First-principles data

tetragonal CuZn₂NiS₄ in I4̄2m, tetragonal by r2SCAN meta-GGA -> atomic volume 18.4 Å3/atom
orthorhombic cupric telluride by HSE06+D3(BJ) -> atomic volume 20.4 Å3/atom [measured: volume = 21.37 Å³/atom (diffraction)]
Hf in Im-3m by DFT (PBEsol) -> atomic volume 21.3 Å3/atom [measured: Hf (P63/mmc): volume = 22.35 Å³/atom (diffraction)]
monoclinic Sr₂(O₂)F₂ in C2/m, monoclinic by r2SCAN meta-GGA -> atomic volume 15.5 Å3/atom
hexagonal Nd₃CoGaS₇ in P6₃, hexagonal by r2SCAN meta-GGA -> atomic volume 22.0 Å3/atom
triclinic NiPtAg₁₂ in P1̄, triclinic by DFT (PBEsol) -> atomic volume 16.0 Å3/atom
Co2SiO4 in Imma by r2SCAN+U -> atomic volume 9.9 Å3/atom [measured: volume = 9.87 Å³/atom (diffraction)]
tetragonal CaCu₄P₂ in P4₂/mnm, tetragonal by r2SCAN meta-GGA -> atomic volume 14.2 Å3/atom
monoclinic Ba₂GeO₃ in P2₁/c, monoclinic by r2SCAN meta-GGA -> atomic volume 18.8 Å3/atom
orthorhombic Ir₅Ga₆ in Immm, orthorhombic by r2SCAN meta-GGA -> atomic volume 14.6 Å3/atom
tetragonal VNb₂Mn₃ in P4/mmm, tetragonal by DFT (PBEsol) -> atomic volume 13.1 Å3/atom
hexagonal Ti₆CuSe₂ in P6̄2m, hexagonal by SevenNet-0 (machine-learned potential) -> atomic volume 16.0 Å3/atom